Calculated properties

| compound | symmetry | case | method | remark | result | lab value |
|---|---|---|---|---|---|---|
| Cs3BiU2S9 | P-3m1 | - | r2SCAN+rVV10 | - | electron mass (in the ab plane) 35 m_e | - |
| I41/amd HfSiO4(101) on P-3m1 HfS2(0001) | - | - | r2SCAN+rVV10 | - | work of separation 0.499 J/m²; shortest distance across 2.78 Å; interface dipole 0.729 eV | - |
| Ir<sub>4</sub>Hf<sub>3</sub>Sc | Pmmm | Ir-193 Moessbauer spectrometry | r²SCAN | - | mean isomer shift against Ir metal 1.12 mm/s | - |
| AlNi<sub>2</sub>Y<sub>2</sub> | Cmmm | - | r²SCAN | - | plasma frequency 4.45 eV; rms Fermi velocity 5.27 ×10⁵ m/s; resistivity times mean free path 13.6 ×10⁻¹⁶ Ω m²; lowest plasma frequency 3.06 eV; highest plasma frequency 5.23 eV; resistivity times mean free path along best axis 9.68 ×10⁻¹⁶ Ω m² | - |
| Ni<sub>6</sub>Nb<sub>6</sub>Ta | R-3m | - | r²SCAN | - | volume 14.3 Å³/atom | - |
| MgBi<sub>2</sub>O<sub>4</sub> | P4<sub>2</sub>/mbc | - | HSE | - | calculated band gap 3.40 eV | - |
| Na<sub>3</sub>YC<sub>3</sub>O<sub>9</sub> | Ama2 | - | HSE | - | electronic permittivity 2.44; refractive index 1.56; birefringence 0.044; reflectance below the gap 0.048; electronic polarisability 14.6 Å³ per formula unit | - |
| Mg3ZrCd4 | P4/mmm | - | r²SCAN | - | colour CIELAB (L*) 81; colour CIELAB (a*) 1; colour CIELAB (b*) 3; colour CIELAB (C*) 3 | - |
| AlGaAu<sub>2</sub>Ba | I-4m2 | - | r²SCAN | - | colour CIELAB (L*) 85; colour CIELAB (a*) -2; colour CIELAB (b*) 6; colour CIELAB (C*) 6 | - |
| LiBaPuBr6 | P-31c | - | r2SCAN+U | - | net moment 0.56 μB/atom | - |
| Ni<sub>2</sub>Mg<sub>5</sub>Sr | Immm | - | r²SCAN | - | permittivity at 633 nm (ε1) -8.1; permittivity at 633 nm (ε2) 17 | - |
| Ni<sub>2</sub>CaO<sub>4</sub> | C2/m | - | r2SCAN+U | - | effective density of valence states at 300 K 6.6e+19 per cm³; distance to the next valence band of its spin 0.23 eV; distance to the valence top of the other spin 0.88 eV | - |
| Cu2Al2O5 | C2/m | - | r²SCAN | - | calculated least direct gap 1.01 eV | - |
| monoclinic Y<sub>2</sub>SiO<sub>5</sub>(10-1) covered by rock-salt NaI(110) | - | - | r2SCAN+rVV10 | - | work of separation 0.574 J/m²; shortest distance across 2.27 Å; interface dipole -0.214 eV | - |
| PuHgNa<sub>2</sub>O<sub>6</sub> | Pnnm | - | r²SCAN | - | volume 14.7 Å³/atom | - |
| GaCl | C2/m | sheet, 1 layer | HSE06+D3 | - | cleavage energy 0.12 J/m2 | - |
| S<sub>4</sub>N<sub>2</sub> | P4<sub>2</sub>nm | - | r2SCAN+rVV10 | - | electrons per atom (filled shells, N 2p) 3.4; band centre from the valence band top (filled shells, N 2p) -4.18 eV; electrons per atom (filled shells, S 3p) 3.4; band centre from the valence band top (filled shells, S 3p) -3.92 eV | - |
| Te2O3F2 | P-1 | - | r2SCAN+rVV10 and r2SCAN | - | electron Frohlich coupling 2.82; electron polaron binding 156 meV; electron polaron mass 1.6 m_e; mean longitudinal polar phonon 53 meV | - |
| ZrSrO<sub>3</sub> | Pnma | - | GGA-PBE | - | volume 14.1 Å³/atom | volume = 13.79 Å³/atom (diffraction) |
| PuPaLi<sub>2</sub>Cl<sub>8</sub> | P-1 | - | r2SCAN+U | - | energy of formation -2.17 eV/atom | - |
| trigonal La<sub>2</sub>O<sub>3</sub>(0001) covered by rutile RuO<sub>2</sub>(101) | - | - | r2SCAN+rVV10 | this method failed a lab check: work of separation | work of separation 1.49 J/m² | - |
| ScCuBaTe<sub>3</sub> | P2<sub>1</sub>/m | - | r2SCAN+rVV10 | - | energy of formation -1.35 eV/atom | - |
| PrCuS₂ | P2₁/c | evaluated at temperature T = 300 K | r²SCAN | - | frequency below which heat is carried in 100 nm grains (50%) 43 cm-1; frequency below which heat is carried in 100 nm grains (90%) 147 cm-1 | - |
| Zr<sub>3</sub>CSe<sub>3</sub> | P2<sub>1</sub>/m | - | r²SCAN | - | electrons per atom (filled shells, Zr 4d) 2.8; electrons per atom (filled shells, C 2p) 3.3; band centre from the Fermi level (filled shells, C 2p) -3.42 eV; electrons per atom (filled shells, Se 4p) 4.5; band centre from the Fermi level (filled shells, Se 4p) -3.40 eV | - |
| cubic Si(110)/tetragonal CuInS<sub>2</sub>(110) junction | - | - | HSE | - | valence offset (film less substrate) 0.45 eV | the interface of Si with CuInS2: valence band offset = 0.08 eV (in size, core-level XPS) |
| chalcopyrite AlAgSe<sub>2</sub> | - | Ru substituting for Ag, 1 out of 10 | r2SCAN+D3(BJ) | - | calculated widest gap near the Fermi level 0.831 eV; calculated gap between filled and empty levels 0.831 eV | undoped AlAgSe2 (I-42d): band gap = 2.7 eV (powder, diffuse reflectance) |
| La6As2SbBi3 | C2/m | - | PET-MAD-S 1.6 (machine-learned potential) | - | volume 33.8 Å³/atom | - |
| NiLa<sub>2</sub>GeN | P2<sub>1</sub>/m | - | r²SCAN | - | elastic constant (C11) 116 GPa; elastic constant (C12) 74.4 GPa; elastic constant (C13) 55.2 GPa; elastic constant (C22) 137 GPa; elastic constant (C23) 74.7 GPa; elastic constant (C33) 140 GPa | - |
| TlSe-type InTlSe<sub>2</sub> | - | - | r2SCAN+rVV10 | - | electrons per atom (filled shells, Se 4p) 4.5; band centre from the valence band top (filled shells, Se 4p) -2.43 eV | - |
| Zn<sub>4</sub>Pd<sub>2</sub>Ca<sub>3</sub> | C2/m | - | r²SCAN | - | bulk modulus 53 GPa | - |
| RuWV<sub>4</sub> | Cmmm | - | r2SCAN-L | - | density of states within about 0.2 eV of the Fermi level 0.512 states/eV per atom | - |
| γ-Bi<sub>2</sub>MoO<sub>6</sub>(120) covered by trigonal SiO<sub>2</sub>(10-10) | - | - | r2SCAN+rVV10 | - | shortest distance across 1.63 Å | - |